DFT results

PBEsol run on Al3SbTe2 (Immm) finished: wavenumber of the lowest-lying optical phonon at the Brillouin zone centre (negative if imaginary) = 74.38 cm⁻¹
r2SCAN run on FeCo3Ga4 (001) surface (P4/mmm), terminated by Fe over Ga finished: vacuum work function = 4.32 eV
r2SCAN run on Co4SnS8 (F-43m), calculated at 600 K finished: κ_lat = 6.3 W/m·K, isotopically pure κ_ph = 6.4 W/m·K, polycrystalline lattice thermal conductivity (100 nm grain size) = 3.9 W/m·K, lattice thermal diffusivity (D_lat) = 2.8 mm²/s, constant-volume heat capacity = 2.25 MJ/(m³ K), anharmonic phonon line width in % of frequency (heat-capacity-weighted average) = 1.3
r2SCAN run on Na7O2I3 (I4/mmm) finished: per-atom electron population of the occupied O(2p) states = 5.4, centroid of the occupied O 2p PDOS (E_VBM = 0) = -0.24 eV, per-atom electron population of the occupied I(5p) states = 5.7, centroid of the occupied I 5p PDOS (E_VBM = 0) = -2.72 eV
r2SCAN run on cubic CdO2 (Pa-3) finished: energy offset between the first and second valence bands = 0.00 eV
r2SCAN run on Tl3Bi3Te5Se (Cm) finished: calculated minimum direct band gap = 0.785 eV
GW (G₀W₀@r²SCAN) run on Al2Se3 (Cc), start: r²SCAN finished: calculated band-gap energy = 3.56 eV; vs expt.: band gap 3.1 eV (α, monoclinic)
r2SCAN run on Li5MgZnAs3 (P3m1) finished: volume = 16.8 Å³ per atom
LAK run on MgCu2SnTe4 (P-42m) finished: density of states N(E) averaged over approximately E_F ± 0.4 eV = 0.184 states/eV per atom
r²SCAN + spin-orbit coupling run on CaMn2P2 (P-3m1) finished: magnetocrystalline anisotropy K = 0.058 MJ/m³, E_MCA = 0.018 meV per magnetic atom
r2SCAN run on NH4LuP2O7 (P2_1/c) finished: effective mass of electrons at an angle of 15° to [10−1] = 0.52 m_0, electron effective mass along b = 0.54 m_0, effective mass of electrons at an angle of 8° to [101] = 0.58 m_0
r2SCAN run on ZrTi2Rh (Immm) finished: bandwidth of hyperbolic dispersion = 0.00 eV, avg. Im ε_inter for λ from 800 to 2500 nm = 46
r²SCAN shifted to the HSE06 gap run on KCu3Te2 (C2/m) finished: zero-frequency electronic refractive index = 2.84, high-frequency dielectric constant ε_∞ = 8.04, refractive index at 589 nm = 3.19, Δn (long-wavelength limit) = 0.204, refractive-index anisotropy at 589 nm = 0.177, optical absorption edge at 1 μm⁻¹ (direct transitions only) = 1.47 eV
r2SCAN run on Ta2CuGa3 (P63/mmc) finished: ω_p = 2.62 eV, Fermi velocity v_F (rms) = 4.63 ×10⁵ m/s, resistivity–mean free path product (ρλ) = 35.1 ×10⁻¹⁶ Ω m², ħω_p,min = 2.28 eV, ħω_p (max) = 3.19 eV, resistivity × MFP along the best axis = 25.0 ×10⁻¹⁶ Ω m²
r2SCAN run on BeGeAsP (Cc) finished: main Raman peak position = 241 cm⁻¹, area percentage of the strongest Raman peak = 25, scattering efficiency of the strongest Raman line = 4500 ×10⁻⁹ per cm per sr, total Raman scattering efficiency = 18000 ×10⁻⁹ per cm per sr, average electronic dielectric constant = 10.36
r2SCAN run on BeO (I4/m) finished: electron DOS mass m_de = 0.63 m_0, effective density of states in the conduction band at 300 K = 1.2e+19 cm⁻³, energy separation between the two lowest conduction bands = 3.22 eV, effective hole mass = 1.7 m_0, valence-band density-of-states effective mass = 2.3 m_0, effective DOS N_v (T = 300 K) = 8.7e+19 cm⁻³
Boltzmann equation in PET-MAD, on a structure that the potential relaxed and DFT didn't run on Ir4Ga2Al9 (R3), temperature: 300 finished: MLIP-BTE average phonon linewidth normalized by frequency at 300 K = 25.20 %
r²SCAN+U shifted to the HSE06 gap run on K2CeInBr8 (P2/m) finished: optical absorption edge at 1 μm⁻¹ (direct transitions only) = 4.57 eV, calculated offset of the absorption onset above the band gap = 1.13 eV, optical absorption edge at 10 μm⁻¹ (direct transitions only) = 5.47 eV, direct absorption coefficient at 589 nm = 0.00 per μm, η_max of an ideal 0.5 μm thick solar cell (direct transitions only) = 0.1 %
r²SCAN+rVV10 with HSE06 band edges run on ordered Mg0.25Cd0.75Te (I-42m), vacancy on the Cd sublattice, 4d site at (0, 0.5, 0.25) (remark: further charges may be stable) finished: spectral width of the emission at T = 300 K (e⁻ capture, initial q = -1) = 0.33 eV
r2SCAN run on KZnBe3F9 (P-6c2) finished: main Raman peak position = 426 cm⁻¹, area percentage of the strongest Raman peak = 24, scattering efficiency of the strongest Raman line = 2.7 ×10⁻⁹ per cm per sr, total Raman scattering efficiency = 11 ×10⁻⁹ per cm per sr, average electronic dielectric constant = 1.86
r²SCANh run on ScNi (Pm-3m) finished: enthalpy of formation = -0.46 eV per atom; vs expt.: formation enthalpy -89.4 kJ/mol (powder, direct synthesis calorimetry)
HSE06 run on YScO3 (Ibca), F on O's site, site 16f at 0.11 0.15 0.87 finished: (+/0) charge transition level above the VBM = 4.85 eV, (+/0) charge transition level below the CBM = 0.79 eV, (0/-) charge transition level above the VBM = 5.22 eV, (0/-) charge transition level below the CBM = 0.41 eV
r2SCAN run on ordered IrIn0.2Ga0.8 (P4/mmm) finished: ω_p = 4.92 eV, Fermi velocity v_F (rms) = 6.89 ×10⁵ m/s, resistivity–mean free path product (ρλ) = 16.7 ×10⁻¹⁶ Ω m², ħω_p,min = 4.77 eV, ħω_p (max) = 4.99 eV, resistivity × MFP along the best axis = 16.1 ×10⁻¹⁶ Ω m²
r2SCAN run on YPdGe2 (R-3m) finished: frequency of the uppermost Ge NQR line = 3.00 MHz